Crystal	Symmetry	Theory	Cell volume per atom [Å³ per atom]	experimental value
In2ZnS4	#111	r2SCAN	24.1	In2ZnS4 (R3m): volume 22.65 Å³/atom (diffraction)